Sb$_3$AlN$_3$P in #156, on the lattice of In3AlN3P / SevenNet-0 (machine-learned potential) (remark: without LO-TO splitting) / highest zone-center phonon 600 cm-1
CsCdPdBr6 in C2 / r2SCAN+rVV10 / nearest neighbours (Pd–Br) 2.48 Å / nearest neighbours (Cd–Br) 2.69 Å / nearest neighbours (Cs–Br) 3.53 Å
CaYMg$_{14}$ in #187 / DFT (r2SCAN) / interband ε2 (3 eV) 4.5 / interband ε2 (5 eV) 1.6
WMoTeSe$_3$ in #187 / r2SCAN+rVV10 / bulk modulus 48 GPa
Rb2YPuO4 in P2/m / hybrid DFT (HSE06) / calculated least direct gap 2.29 eV
MgTe in #160 / r2SCAN+rVV10 and r2SCAN / largest shear thickness coupling k2 2.4 % / largest clamped film e31f 0.21 C/m² / largest harvesting figure 0.68 GPa
TiSn4S4Se6 in P3m1 / r2SCAN+D3(BJ) / onset of strong absorption (10 per μm) 1.873 eV / reflectance at 589 nm 32.16 % / refractive index at 589 nm 3.438 / extinction coefficient at 589 nm 0.759 / refractive index at 193 nm 2.183 / extinction coefficient at 193 nm 2.516
SnSi$_3$ in #59, -2.25% biaxial strain in the (010) plane, other dimensions held / GFN1-xTB (tight binding) / lowest optical phonon at the zone centre (negative if imaginary) 44.32 cm⁻¹
pyrochlore Lu$_2$Sn$_2$O$_7$, Zr at the Lu position / r2SCAN with HSE06 band edges / transition level above valence band (+1/0) 4.05 eV / transition level below conduction band (+1/0) 0.37 eV / transition level above valence band (0/-1) 4.18 eV / transition level below conduction band (0/-1) 0.24 eV
CrFeNi$_3$ in #12 / DFT (r2SCAN) / electrons per atom (filled shells, Cr 3d) 5.1 / band centre from the Fermi level (filled shells, Cr 3d) -2.00 eV / electrons per atom (filled shells, Fe 3d) 6.6 / band centre from the Fermi level (filled shells, Fe 3d) -3.27 eV / electrons per atom (filled shells, Ni 3d) 8.8 / band centre from the Fermi level (filled shells, Ni 3d) -2.20 eV
AuTe2Cl in Cmcm / r2SCAN+rVV10 / volume 27 Å³/atom [expt.: volume 26.16 Å³/atom (diffraction)]
CdTaSbO$_6$ in #163 / DFT (r2SCAN) / energy above hull 58 meV/atom / cohesive energy 5.27 eV/atom / density 7.33 g/cm³ / formation energy with spin-orbit coupling -2.082 eV/atom
MgCr$_3$(SO$_4$)$_6$ in #146 / r2SCAN+U / mean Bader basin volume (Mg) 4.6 Å³ / mean Bader basin volume (Cr) 7.4 Å³ / mean Bader basin volume (S) 3.4 Å³ / mean Bader basin volume (O) 15.1 Å³
Tl$_2$CeU$_2$S$_6$ in #12 / r2SCAN+rVV10 / electrons per atom (filled shells, U 6d) 2.2 / electrons per atom (filled shells, U 5f) 3.0 / band centre from the Fermi level (filled shells, U 5f) -0.91 eV / electrons per atom (filled shells, S 3p) 4.5 / band centre from the Fermi level (filled shells, S 3p) -3.50 eV
Sc3ZrSn2 in P-4m2 / vdW-DF3-opt1 (remark: doubtful: it includes the strain energy of another functional's geometry) / formation energy -0.6 eV/atom
CoIr3Ga4 in I4/mmm / DFT (r2SCAN) / nearest neighbours (Co–Ga) 2.57 Å / nearest neighbours (Ir–Ga) 2.57 Å